First-principles data

With r²SCAN+rVV10, we obtain for Gd6CoTe2 in P-62m a crystallographic density Dx of 8.61 g/cc.
With r²SCAN+SOC, we obtain for K2IrCl2Br4 in I4/mmm a magnetic moment of 0.06 μB per atom.
Calculations on amorphous FeHfP (atomic ratio Fe:Hf:P = 73:9:18) with r2SCAN (remark: a learned potential made the glass) yield a mass density ρm of 8.14 g/cc.
Calculations on V3Rh2 in I4/mmm with r2SCAN yield an average partial charge on vanadium by Bader partitioning of 0.52 e and an average partial charge on rhodium by Bader partitioning of -0.78 e.
With r²SCAN+U, we obtain for Ca2Cu6Pt7AuO24 in P-1 (remark: the magnetic order is undecided) a largest atomic magnetic moment of 0.66 μB, a saturation magnetization of 0.00 T and a min(E_non-FM) − EFM of -4 meV per magnetic atom.
Calculations on a neutral O vacancy (V_O) (site 2 of 5) in TaTi5O12 in C2/m (36-atom cell, μi = μi(pure element)) with MACE-MPA-0 (machine-learned potential) yield an E_form of 5.56 eV.
Calculations on electron transport in hexagonal InGaO3 with HSE06 + SOC yield a Seebeck coefficient S at T = 600 K and doping concentration 1e+18 cm⁻³ of -401 μV/K, a Seebeck coefficient S at T = 600 K and doping concentration 1e+19 cm⁻³ of -210 μV/K and a Seebeck coefficient S at T = 600 K and doping concentration 1e+20 cm⁻³ of -71 μV/K.
With r²SCAN+rVV10, we obtain for C10H12Cl2CuN4O2 in P-1 a magnetic moment of 0.00 μB per atom.
Calculations on fluorite cadmium fluoride with MS2 yield an elastic stiffness coefficient c33 of 184 GPa, an elastic stiffness coefficient c44 of 22.1 GPa and an elastic stiffness coefficient c66 of 22.1 GPa. Experiment gives it a C44 of 21.75 GPa.
With r2SCAN, we obtain for Zr3Sn4Sb2 in C2 a ρλ figure of merit along the worst transport axis of 27.4 ×10⁻¹⁶ Ω m².
Calculations on TaO2(OH) in P1 with r2SCAN yield a valence-band separation Ev1 − Ev2 of 0.46 eV.
Calculations on Ti9O17 in C2/m with r2SCAN (remark: the magnetic order is undecided) yield a largest atomic magnetic moment of 0.06 μB, a saturation magnetization of 0.01 T, an absolute value of the spin polarization at EF of 17 % and a min(E_non-FM) − EFM of 0.0 meV per magnetic atom.
With r2SCAN, we obtain for Zr3Au4 in I4/mmm a DOS at EF with SOC of 0.42 per eV per atom.
With r2SCAN, we obtain for WCu5 in R32 (at the lattice parameters of WPt5) (remark: doubtful: the cells may be in different spin or electronic states, so their differences needn't come from the stated change) a ρ × λ parallel to the c axis of 22.14 10⁻¹⁶ Ω m².
Calculations on the (1 0 -1) surface of monoclinic sodium hexafluorovanadate(III) (F-terminated, with F beneath) with r²SCAN+U yield a surface energy γ of 0.55 J/m².
With r²SCAN+rVV10, we obtain for MnAuInTe3 in Cmcm a DOS at EF with SOC of 0.32 per eV per atom.
With r²SCAN+rVV10, we obtain for platinum dibismuthide (PtBi2) in I4/mmm a crystallographic density Dx of 13.66 g/cc, a cohesive energy (E_coh) of 3.81 eV atom⁻¹ and a DOS at the Fermi level of 0.46 per eV per atom. As measured, PtBi2 (pyrite, Pa-3) has a density of 13.526 g/cm³ (298 K).
Calculations on a Hf vacancy (V_Hf) in ordered Hf0.25Zr0.75O2 in P1 with HSE06 (remark: further charges may be stable) yield a double acceptor level (1−/2−) above Ev of 1.80 eV, a double acceptor level (1−/2−) below Ec of 3.76 eV, a transition level (2−/4−) above Ev of 1.92 eV and a transition level (2−/4−) below Ec of 3.63 eV.
With r²SCAN+rVV10, we obtain for Li2Tl2Se3S in C2 an electric field gradient (EFG) Vzz at lithium nuclei of -0.055 ×10²¹ V/m², a Li quadrupolar asymmetry parameter ηQ of 0.07, an absolute value of eQV_zz/h at the lithium nucleus of 0.053 MHz, a highest ν_NQR(Li) of 0.026 MHz, an electric field gradient (EFG) Vzz at thallium nuclei of -1.85 ×10²¹ V/m² and a Tl quadrupolar asymmetry parameter ηQ of 0.25.
With r2SCAN, we obtain for the Zr2ZnIn (1 1 0) surface in P4/mmm (t_film = 8.6 Å) an average nearest-neighbor distance ⟨dNN⟩ of 2.914 angstrom, a film thickness (nucleus to nucleus) of 6.804 angstrom and a minimum interatomic distance of 2.851 angstrom.
With PBEsol, we obtain for the AlTi4N3 (10-11) surface in P63/mmc a surface energy γ of 2.23 J/m².
Calculations on Cs3Ga2F9 in P63/mmc with r2SCAN yield a r.m.s. amplitude of thermal vibration of Cs along the c-axis at T = 298 K of 0.157 angstrom, a u_rms of Cs perpendicular to c at 298 K of 0.137 angstrom, a r.m.s. amplitude of thermal vibration of Ga along the c-axis at T = 298 K of 0.118 angstrom, a u_rms of Ga perpendicular to c at 298 K of 0.117 angstrom, a r.m.s. amplitude of thermal vibration of F along the c-axis at T = 298 K of 0.141 angstrom and a u_rms of F perpendicular to c at 298 K of 0.145 angstrom.
Calculations on Ba3Sr3P3ICl2 in Cm with HSE06 yield a unit cell dimension a of 7.924 angstrom, a b of 13.72 angstrom, a length of lattice vector c of 8.096 angstrom, a crystallographic density Dx of 3.852 g/cc, an average nearest-neighbor distance ⟨dNN⟩ of 3.114 angstrom and a conventional unit-cell parameter β of 109.0 degrees.
With r²SCAN+rVV10, we obtain for a film of Co(0001) on WO3(001) (monoclinic tungsten trioxide structure) an equilibrium interfacial distance d0 of 1.40 angstrom.
With HSE06, we obtain for an O vacancy (V_O) in amorphous Ga2O3 (remark: this method missed its lab check; a learned potential made the glass; only 2 of 6 sites gave a value) a trap level σ over sites (vertical transition -1 → -2, energies from Ev) of 0.13 eV.
Calculations on the 99Ru Mössbauer spectrum of Sc2RuPdGa4 in Amm2 with r2SCAN yield a Ru Mössbauer isomer shift with respect to ruthenium metal of -0.29 mm/s, a ruthenium nuclear quadrupole coupling e²Qq of 0.17 mm/s, an electric field gradient (EFG) Vzz at ruthenium nuclei of 2.14 ×10²¹ V/m² and a Ru quadrupolar asymmetry parameter ηQ of 0.25.
With r²SCAN with HSE06 band edges, we obtain for Sb on the Pd site (Sb_Pd) in LaPdSbO6 in P312 (remark: further charges may be stable) a zero-phonon line for hole capture in charge state 0 of 2.52 eV, a Franck-Condon shift dFC for capture of a hole by a center of charge 0 of 1.00 eV, a mean phonon energy of the q → q + 1 hole-capture transition with q = 0 of 53 meV, a HR factor S, lower limit (h⁺ capture, charge state 0) of 19.1, a classical NMP hole-capture barrier (initial charge state 0) of 0.57 eV and an emission peak energy for radiative hole capture in charge state 0 of 1.52 eV.
With r2SCAN, we obtain for LaAu2In2 in P4/nmm an Au–In nearest-neighbor distance of 2.65 angstrom and a La–In nearest-neighbor distance of 3.53 angstrom.
With r2SCAN, we obtain for CsLiMnTe2 in I-4m2 (remark: not the ground state) a minimum optical phonon frequency ω_min at the Γ point (imaginary modes negative) of 49.88 cm⁻¹.
Calculations on C2H9AgN2O2 in P21/c with r²SCAN+rVV10 yield an energy above hull (E_hull) of 71 meV/atom, a cohesive energy (E_coh) of 3.93 eV atom⁻¹ and a crystallographic density Dx of 2.43 g/cc.
Calculations on zircon-type scandium vanadate with HSE06 yield a minimum site-exchange energy of two unlike atoms of 5.42 eV.
Calculations on ZnSb2 in P43212 with r²SCAN+rVV10 yield a valence-band separation Ev1 − Ev2 of 0.00 eV.